Computed values

* Cr3PdP4 in Pm: r2SCAN meta-GGA atomic volume 14 Å^3/atom
* K3InF6 in I4/m: HSE06 hybrid DFT atomic volume 18 Å^3/atom [measured: K3InF6 (Fd-3): volume 17.36 Å³/atom (diffraction)]
* rhombohedral Zr₄GaSe₈ in R3̄m: r2SCAN+rVV10 ħω_p (intraband, unscreened) 2.12 eV, minimum unscreened plasma energy over polarizations 0.84 eV, position of the lowest plasmon resonance 18.37 eV, solar absorptivity of the opaque material 65 %, light transmittance τ_v of a 10 nm layer 32 %, spectral width of the indefinite-permittivity range 0.21 eV
* rhombohedral RhPrS₃ in R3̄: r2SCAN meta-GGA (remark: 4f levels left out) theoretical minimum direct energy gap 0.83 eV
* olivine-type InYbCaS₄: r2SCAN+rVV10 shifted to the HSE06 gap theoretical absorption onset relative to the band gap 0.00 eV, E_onset (direct absorption, α = 10/μm) 2.24 eV, absorption coefficient at 589 nm from direct transitions 0.00 per μm, ideal solar cell efficiency η (thickness L = 0.5 μm, direct absorption) 18.4 %
* hexagonal WO3 in P6/mmm: HSE06 with spin–orbit coupling S_a (undoped, 900 K) -705 μV/K, Seebeck coefficient along c at zero doping and T = 900 K -720 μV/K
* orthorhombic CuHoS₂ in Pnma: r2SCAN meta-GGA elastic modulus c11 116 GPa, elastic modulus c12 48.3 GPa, elastic modulus c13 63.8 GPa, elastic modulus c22 140 GPa, elastic modulus c23 50.6 GPa, elastic modulus c33 140 GPa
* Ti3Ni4Zn2 in P-3m1: r2SCAN meta-GGA Fermi-level density of states 0.70 per eV per atom
* amorphous AlHfScOx (Al:Hf:Sc = 50:29:21): r2SCAN+rVV10 (remark: a learned potential made the glass; this method failed its lab check; its conductivities tend to be low) vibrational thermal conductivity at 100 K in the Allen–Feldman model 0.421 W/(m K), vibrational thermal conductivity at 150 K in the Allen–Feldman model 0.640 W/(m K), vibrational thermal conductivity at 200 K in the Allen–Feldman model 0.811 W/(m K), vibrational thermal conductivity at 250 K in the Allen–Feldman model 0.938 W/(m K), vibrational thermal conductivity at 400 K in the Allen–Feldman model 1.15 W/(m K), vibrational thermal conductivity at 500 K in the Allen–Feldman model 1.21 W/(m K)
* tetragonal Ga₂AuIrLa in P4/nmm: r2SCAN meta-GGA Fermi-level density of states 0.64 per eV per atom
* orthorhombic FeRb₂Se₂ in Ibam: HSE06 hybrid DFT highest spin magnetic moment among all atomic sites 3.556 μ_B
* CdAl2Se4 in Fd-3m: HSE06 hybrid DFT theoretical minimum direct energy gap 2.44 eV, theoretical band gap with SOC 2.30 eV [measured: CdAl2Se4 (I-4): band gap 3.08 eV (13 K, optical energy gap)]
* urea phase IV (CH₄N₂O), under an applied pressure of 1 GPa: rVV10 theoretical band gap 5.2 eV
* hexagonal Zn₃RhCa₂ in P6₃/mmc: r2SCAN meta-GGA ħω_p 4.15 eV, root-mean-square Fermi velocity 4.76 ×10⁵ m/s, bulk resistivity × electron mean free path 14.6 ×10⁻¹⁶ Ω m², ω_p,min 3.76 eV, maximum plasma frequency 4.32 eV, ρλ product along the best axis 13.7 ×10⁻¹⁶ Ω m²
* tetragonal Cu₂S in P4₃2₁2, copper self-interstitial (Cuᵢ): DD-RSH-CAM E(+/0) - E_VBM 1.75 eV, E_CBM - E(+/0) 0.02 eV
* orthorhombic PtRhMoW in Pmmm: r2SCAN meta-GGA average Bader volume of W 13.9 Å^3, average Bader volume of Mo 13.1 Å^3, average Bader volume of Rh 14.9 Å^3, average Bader volume of Pt 17.4 Å^3
* chalcopyrite BeSiAs2 in I-42d, Al on Si's site, in the growth that favours it most: r2SCAN with HSE06 band edges ΔH_f (E_F = E_VBM + E_g/2) -0.03 eV
* monoclinic Hf₂BaO₅ in C2/m, niobium-for-hafnium substitution (Nb_{Hf}), Wyckoff position 4i (0.46, 0, 0.29): r2SCAN with HSE06 band edges number of unpaired electrons per defect of charge +1 0.00, number of unpaired electrons per defect of charge 0 1, number of unpaired electrons per defect of charge -1 0.00
* orthorhombic Ge₃TeSe₂ in Cmc2₁: r2SCAN+rVV10 (remark: elastically unstable) density 4.54 g cm⁻³
* Ba2YWO6 in P42/m: r2SCAN+U rms displacement of O along c at 298 K 0.103 Å, rms displacement of O perpendicular to c at 298 K 0.103 Å
* monoclinic Zn₃Cd₂Se₃S₂ in P2₁: r2SCAN meta-GGA ΔE_f -0.8 eV atom⁻¹
* SnB2O3F2 in P31m, Si on B's site, in the growth that favours it most: r2SCAN+rVV10 with HSE06 band edges (remark: further charges may be stable) ΔH_f (E_F = E_VBM + E_g/2) 1.43 eV
* orthorhombic WBaNF₅ in Pna2₁: HSE06 hybrid DFT theoretical minimum direct energy gap 4.66 eV, density 5.10 g cm⁻³
* orthorhombic Co₃Mn₂Si in Cmmm: r2SCAN+DMFT at 600 K with a fixed double counting, paramagnetic paramagnetic DMFT band gap 0.0 eV, largest equal-time local moment along one axis in DMFT 3.60 μ_B, largest PM-state long-lived site magnetic moment along one axis calculated with DMFT 3.41 μ_B
* monoclinic W₃La₂O₁₂ in C2/c: r2SCAN, Reuss's bound at 300 K bulk modulus (Reuss bound) at 300 K calculated with r²SCAN 61.0 GPa [measured: bulk modulus 63.4 GPa (powder, diamond-anvil-cell XRD to 6 GPa)]
* trigonal Mo₃W₂Nb₄ in P3̄m1, +0.5% (0001) biaxial strain: DFT (PBEsol) strain-induced change in total energy 0.645 meV/atom, average in-plane normal stress (+ tensile, − compressive) 1.581 GPa
* monoclinic NaH₄PO₈S in P2₁: r2SCAN+rVV10 square root of the a-axis mean-square displacement of Na at 298 K 0.130 Å, rms vibrational amplitude of Na in the b direction at 298 K 0.137 Å, rms displacement of Na along c at 298 K 0.174 Å, square root of the a-axis mean-square displacement of H at 298 K 0.177 Å, rms vibrational amplitude of H in the b direction at 298 K 0.175 Å, rms displacement of H along c at 298 K 0.182 Å
* orthorhombic CaSr₂As₂ in Ibam: r2SCAN+rVV10 and r2SCAN ⟨ħω_LO⟩ 19 meV
* orthorhombic Ag₆Pd₆Ba in Immm: r2SCAN meta-GGA reflectivity at 450 nm 47 %, reflectivity at 550 nm 52 %, reflectivity at 633 nm 58 %, reflectivity at 650 nm 59 %
* phase Egg (AlSiO₄H), at T = 600 K: r2SCAN meta-GGA a-axis phonon thermal conductivity κ_ph 6.0 W/(m K), lattice thermal conductivity κ_l in the b direction 5.9 W/(m K), c-axis lattice thermal conductivity 9.8 W/(m K)
* CaScZn2Ge2 in P-3m1: r2SCAN meta-GGA theoretical band gap 0.0 eV
* orthorhombic Zn₁₀Cu₂Sr in Fmmm: r2SCAN meta-GGA theoretical band gap 0.0 eV